Computed values

## L12 Au3Ni [Pm-3m, No. 221], at 6 GPa
PBEsol results
lowest q = 0 optical phonon frequency ν_opt (minus sign if imaginary): 99.50 cm^-1

## tetragonal CuIrTiW [P4mm, No. 99]
PET-OMAD-S (machine-learned potential) results
lowest q = 0 optical phonon frequency ν_opt (minus sign if imaginary): 155.3 cm^-1

## NaI [Fm-3m], -1.5% uniaxial strain along [111]
PBEsol results
remark: doubtful
lowest q = 0 optical phonon frequency ν_opt (minus sign if imaginary): 127.1 cm^-1

## Ti3VCN3 [P4mm]
PBEsol results
lowest q = 0 optical phonon frequency ν_opt (minus sign if imaginary): 185.5 cm^-1

## GePTe2Ti, two-dimensional (2D) nanosheet, -2% biaxial strain in its plane
PBEsol results
lowest q = 0 optical phonon frequency ν_opt (minus sign if imaginary): 54.53 cm^-1

## Al2BAs3 [I-4m2], -1% biaxial strain in the (110) plane
PBEsol results
lowest q = 0 optical phonon frequency ν_opt (minus sign if imaginary): 77.54 cm^-1
lattice thermal conductivity at 300 K, averaged over x, y and z: 37.88 W m⁻¹ K⁻¹
lattice thermal conductivity perpendicular to the c axis at 300 K: 44.52 W m⁻¹ K⁻¹
lattice thermal conductivity (κ_xx + κ_yy + κ_zz)/3 at 300 K with one isotope per element: 38.26 W m⁻¹ K⁻¹

## tetragonal Ag2HgI4 [P-42m, No. 111]
PBEsol results
lowest q = 0 optical phonon frequency ν_opt (minus sign if imaginary): 24.79 cm^-1

## hcp Lu
PBEsol results
lowest q = 0 optical phonon frequency ν_opt (minus sign if imaginary): 73.18 cm^-1
basal-plane ρ_e-ph at 300 K: 53.37 micro-ohm cm
c-axis electron-phonon resistivity at 300 K: 24.47 micro-ohm cm
electron-phonon coupling constant λ: 0.571
electron mean free path at 300 K: 2.705 nm
experiment: resistivity 76.6 μΩ cm (in the basal plane, 295 K, handbook value), resistivity 34 μΩ cm (single crystal, along c, at normal temperature), electron–phonon coupling constant 0.31

## Zn2SSe [P-4m2]
MACE-MPA-0 (machine-learned potential) results
lowest q = 0 optical phonon frequency ν_opt (minus sign if imaginary): 78.08 cm^-1

## AlB2-type B2Y
PET-MAD-S 1.6 (machine-learned potential) results
lowest q = 0 optical phonon frequency ν_opt (minus sign if imaginary): 323.5 cm^-1

## orthorhombic ordered Ta0.5Nb0.5W [Pmmm, No. 47]
PBE results
lowest q = 0 optical phonon frequency ν_opt (minus sign if imaginary): 138.6 cm^-1

## HfTaNb2N4 [P4mm]
PBEsol results
lowest q = 0 optical phonon frequency ν_opt (minus sign if imaginary): 66.04 cm^-1